Computed values

At the r2SCAN+rVV10 level, hexagonal GeSb4Te7 (-0.75% uniaxial strain along [11-20]) shows a volume per atom of 31.6 Å^3/atom.
At the r2SCAN level, BaNiIr2 (R3m) shows an abs(C_Q) for Ni of 12.9 MHz and a highest ν_NQR(Ni) of 6.46 MHz.
At the r2SCAN + spin-orbit coupling level, K3BrF2 (#71) shows a spin splitting of the valence band of 0.00 meV, a coefficient α of the SOC-induced valence-band spin splitting of 0.00 eV Å, a conduction-band spin splitting of 0.00 meV and a linear spin-splitting coefficient of the conduction band of 0.00 eV Å.
According to r2SCAN, LiPF6 (R-3) has a computed dE_g^dir/d ln V of -3.89 eV and an incompressibility K of 22.3 GPa.
At the r2SCAN with HSE06 band edges level, O on As's site in TaRuAs (F-43m) (in the growth that favours it most) shows a formation energy E_f of the defect with charge 0 for a Fermi level at the top of the valence band of 6.00 eV, a formation energy E_f of the defect with charge -2 for a Fermi level at the top of the valence band of 7.34 eV and a formation energy E_f of the defect with charge -3 for a Fermi level at the top of the valence band of 8.46 eV.
According to MS2, AlTa2C MAX phase (#194) has an isotropic modulus of rigidity of 132 GPa, an aggregate Young's modulus of 328 GPa, an isotropic Poisson ratio ν of 0.237, an elastic tensor component C11 of 361 GPa, an elastic tensor component C12 of 124 GPa and an elastic tensor component C13 of 138 GPa. Experiment gives AlTa2C (P63/mmc) a shear modulus of 121 GPa (polycrystal, experiment), a Young's modulus of 292 GPa (polycrystal, experiment) and a Poisson's ratio of 0.2 (211 MAX phase).
According to r2SCAN, AlZn2Cu8 (#71) has a ΔE_f of -0.04 eV per atom.
According to r2SCAN, Al4PtNiY2 (#38) has an average net Bader charge per Y atom of 1.63 e, an average net Bader charge per Ni atom of -3.02 e, an average net Bader charge per Pt atom of -4.08 e and an average net Bader charge per Al atom of 0.96 e.
According to r2SCAN+rVV10, Al3LaTe6 (#2) has a net magnetization of 0.00 μB/atom.
At the r2SCAN+U+rVV10 level, PdFeBr4 (#82) shows a net magnetization of 0.00 μB/atom.
According to HSE06, U4CeO10 (#139) has a computed energy gap for one spin direction of 5.41 eV.
According to rVV10, C10H8BrP3O2 (P21/m) has a ΔE_f of -0.18 eV per atom.
According to r2SCAN, Ra4NaSb3O12 (#229) has a highest ν_NQR(Sb) of 131 MHz.
According to the RPA on formation and cohesion (on r2SCAN's orbitals), orthorhombic YLaO3 (#62) has a RPA energy of formation ΔE_f of -3.75 eV per atom.
According to r2SCAN with HSE06 band edges, a bismuth-on-carbon substitution in 4H-SiC (site 2b at 1/3 2/3 0.44) has a PL FWHM (300 K, hole capture, initial charge 0) of 0.31 eV.
At the r2SCAN+rVV10 level, PdK4P2S8 (#2) shows a band gap pressure coefficient of -21.1 meV/GPa, a computed dE_g/d ln V of 0.41 eV, a computed dE_g^dir/d ln V of 0.41 eV and an incompressibility K of 19.4 GPa.
At the r2SCAN level, GaAgGeS4 (#82) shows an abs(C_Q) for S of 21.3 MHz and a highest ν_NQR(S) of 12.3 MHz.
At the HSE06 + spin-orbit coupling level, electrons in monoclinic CaGe2O5 shows a Seebeck coefficient (1e+18 cm⁻³ doping, 600 K) of -450 uV/K, a Seebeck coefficient (1e+19 cm⁻³ doping, 600 K) of -256 uV/K and a Seebeck coefficient (1e+20 cm⁻³ doping, 600 K) of -95 uV/K.
According to r2SCAN+rVV10, NiPS4 (P-1) has an occupation n_3d per Ni atom of 8.5, a centre of gravity of the occupied Ni 3d states with respect to the top of the valence band of -2.16 eV, an occupation n_3p per P atom of 2.8, an occupation n_3p per S atom of 4.5 and a centre of gravity of the occupied S 3p states with respect to the top of the valence band of -2.79 eV.
According to PBEsol+DMFT, a neutral selenium-on-cobalt antisite defect (4-fold site) in Co5Se8 (#119) (26-atom cell) has a largest lasting magnetic moment of any d shell in the paramagnetic regime of 0.306 Bohr magnetons and a maximum instantaneous local moment of a d shell of 1.523 Bohr magnetons.
According to r2SCAN, TiGeSi (#63) has a volume per atom of 15.1 Å^3/atom.
At the r2SCAN level, PdCoLa3 (#14) shows a g(E_F) of 0.80 per eV per atom.
According to rev-vdW-DF2, HfMnF6 (#148) has a net magnetization of 0.62 μB/atom.
At the r2SCAN level, ZrNpN2Te (#11) shows a max. atomic-sphere spin moment m_s of 2.53 Bohr magnetons.